| Formula | Symmetry | Case | Method | Remark | Result | measured |
|---|---|---|---|---|---|---|
| elpasolite Rb₂NaInF₆ | - | - | r2SCAN | - | net magnetic moment 0.00 μB per atom | - |
| TlVO₂(TeO₃) | No. 33 | - | r2SCAN | - | formation energy -1.72 eV per atom | - |
| Li₂NbBiO₆ (lithium niobium bismuth oxide) | No. 146 | - | LDA | - | lattice constant a 5.294 Å; lattice constant c 13.96 Å | - |
| rhombohedral Sb | R-3m | +2% biaxial strain in the (0001) plane, other dimensions held | PBEsol | doubtful | density of states within about 0.2 eV of the Fermi level 0.066 states/eV per atom | - |
| Nb7Au | Im-3m | - | PBEsol | - | density 10.19 g/cm³; mean distance to the nearest neighbour 2.819 Å; lattice constant a 6.511 Å; mean distance from Nb to its 8 nearest neighbours 2.819 Å; mean distance from Au to its 8 nearest neighbours 2.819 Å | - |
| B33 ZrNi | No. 63 | - | r2SCAN | - | net magnetic moment 0.00 μB per atom | - |
| intermetallic Pt₅Zn₃ | No. 65 | - | r2SCAN | - | share of sunlight that a flat surface absorbs 35 %; plasmonic quality −ε1/ε2 at 532 nm 0.23; reflectance at 532 nm 60 %; transmittance of daylight through a film 10 nm thick 19 %; contrast of the reflectance between polarisations at 532 nm 4 points | - |
| AgCl₂ (silver chloride) | No. 14 | - | r2SCAN+rVV10 | - | net magnetic moment 0.00 μB per atom | - |
| GdTa₄C₅ (gadolinium tantalum carbide) | No. 12 | - | r2SCAN | - | calculated band gap 0.00 eV | - |
| Ag₃Mn₂F₇ (silver manganese fluoride) | No. 8 | - | r2SCAN+U | - | density 5.72 g/cm³; energy above competing phases 49 meV/atom | - |
| RbO4 | I-42m | - | r2SCAN | - | density 2.45 g/cm³; energy above competing phases 153 meV/atom; cohesive energy 2.84 eV/atom; states at Fermi level 1.02 per eV per atom | - |
| Be3As2 | I41/acd | - | r2SCAN+rVV10 | - | density 3.99 g/cm³; energy above competing phases -29 meV/atom; cohesive energy 3.73 eV/atom | - |
| Rh3ZnAl2 | P4/mmm | - | r2SCAN | - | net magnetic moment 0.00 μB per atom | - |
| ZnIn₂S₄ (zinc indium sulfide) | No. 8 | - | PBE | - | density 4.25 g/cm³; energy above competing phases 65 meV/atom; cohesive energy 3.14 eV/atom | ZnIn2S4 ((III)a layered polytype, R3m): density 4.42 g/cm³ |
| MoS₂ (molybdenum sulfide) | No. 6 | - | PBE | - | density 4.54 g/cm³; energy above competing phases 120 meV/atom; cohesive energy 4.92 eV/atom; states at Fermi level 0.07 per eV per atom | MoS2 (molybdenite, P63/mmc): density 5.06 g/cm³; MoS2 (molybdenite-2H, P63/mmc): cohesive energy 1488.1 kJ/mol (298 K, enthalpy of atomisation from thermochemical data) |
| TiGe (titanium germanide) | No. 194 | - | PBEsol | - | volume 20.9 Å³ per atom | - |
| Sr2Pd2Al | Fdd2 | - | r2SCAN | - | density 5.59 g/cm³; energy above competing phases -23 meV/atom; cohesive energy 3.76 eV/atom; states at Fermi level 0.54 per eV per atom | - |
| TiAl3-type NbGa₃ | - | - | PBE+rVV10L | - | density of states within about 0.2 eV of the Fermi level 0.163 states/eV per atom; mean Fermi velocity 3.392 10⁵ m/s | - |
| 15R-SiC | - | - | MEAM (force field) | - | volume 10.4 Å³ per atom | SiC (P3m1): volume 10.33 Å³/atom (diffraction) |
| KCdInSb₂ (potassium cadmium indium antimonide) | No. 119 | - | HSEsol | - | density 5.29 g/cm³; energy above competing phases 64 meV/atom | - |
| TiNiSi (titanium nickel silicide) | No. 216 | - | PBEsol | - | volume 14.0 Å³ per atom | TiNiSi (Pnma): volume 13.19 Å³/atom (diffraction) |
| InAlN₂ (indium aluminum nitride) | No. 156 | biaxial ε∥ = -1.6%, (0001) plane | PBEsol | - | elastic constant C33 365.5 GPa; elastic constant C44 58.54 GPa; energy relative to the unstrained cell 6.833 meV/atom; mean in-plane stress, positive in tension -5.364 GPa; Poisson's ratio (Hill average) 0.311; longitudinal speed of sound in a polycrystal 7.053 km/s | - |
| KLaVO4 | P4/nmm | double counting: following, kelvin: 1200 | PBEsol+DMFT at 1200 K | - | magnetic ions' share of the states at the poorer edge of the gap by DMFT, taken as 0 if there is no gap or a wide band sets it 0.0 % | - |
| CoSi (cobalt silicide) | No. 189 | - | PBEsol | - | phonon-limited resistivity at 300 K along the best direction 2.34 μΩ cm; ratio of the highest to the lowest resistivity by direction 27.12; phonon-limited resistivity at 77 K by Ziman's formula 0.75 μΩ cm; rise of the phonon-limited resistivity with temperature at 300 K 0.39 % per K; Drude lifetime of the electrons at 300 K 27.3 fs; plasma energy in PBEsol 5.24 eV | - |
| MgSiTe₃ | No. 43 | - | r2SCAN+rVV10 | - | formation energy -0.33 eV per atom | - |
| ScNiAl₅Si₃ (scandium nickel aluminum silicide) | No. 160 | - | r2SCAN | - | density 2.93 g/cm³; energy above competing phases 85 meV/atom; cohesive energy 4.33 eV/atom; states at Fermi level 0.26 per eV per atom | - |
| breithauptite (NiSb) | No. 194 | at 10 GPa | PET-OMat-S (machine-learned potential) | - | lowest optical phonon at the zone centre (negative if imaginary) 152.6 cm⁻¹ | - |
| intermetallic NbWMo₂ | No. 225 | - | PBEsol | - | density of states within about 0.2 eV of the Fermi level 0.489 states/eV per atom; shear modulus (Hill average) 120.3 GPa; Young's modulus (Hill average) 313.9 GPa; elastic constant C11 480.4 GPa; elastic constant C12 161.5 GPa; elastic constant C44 99.48 GPa | - |
| Co | Fm-3m | (001) surface, 7.0 Å film | PW91 | - | net magnetic moment 1.74 μB per atom | - |
| SrI2 | P63/m | - | r2SCAN+rVV10 | - | density 3.81 g/cm³; energy above competing phases 36 meV/atom; cohesive energy 3.52 eV/atom | SrI2 (Pbca): density 4.55 g/cm³, cohesive energy 234.3 kcal/mol (298 K) |
| PaO₂(IO₃) | No. 31 | - | r2SCAN | - | net magnetic moment 0.00 μB per atom | - |
| Ba₂TiSnO₆ (barium titanium tin oxide) | No. 225 | - | PBEsol | - | static dielectric constant 31.1 | - |